Simulation summary

Compound & Space group & System & Method & Volume [Å³ per atom] & measured \\
\hline
CuMg30ZnO32 & Pmmm & - & r2SCAN+U & 9.3 & - \\
Mg5Rh4Au & P4/mmm & - & r²SCAN & 15.2 & - \\
ordered K0.5Na0.5SnCl3 & R3 & - & PET-MAD-S 1.6 (machine-learned potential) & 32.3 & - \\
La4InGe & C2/c & - & r²SCAN & 32.7 & - \\
In2GaP3 & I-4m2 & biaxially strained by -1.5% in the (001) plane & vdW-DF2 & 26.4 & - \\
La2Cu4AuGa3 & P-4m2 & - & r²SCAN & 18.6 & - \\
Lu2NBi & P4/nmm & at a pressure of 8 GPa & HISS & 20.3 & - \\
Ru3Ir2Co & P-3m1 & - & r²SCAN & 13.4 & - \\
MnPd3Zn2 & P4/mmm & - & r²SCAN & 14.2 & - \\
Ca3PbTi4O12 & Pm & - & r2SCAN+rVV10 & 11.4 & - \\
MgHg7Te8 & R3m & - & r2SCAN+rVV10 & 34.6 & - \\
AlB2-type lutetium diboride & P6/mmm & - & vdW-DF-cx & 11.0 & volume 11.26 Å³/atom (diffraction) \\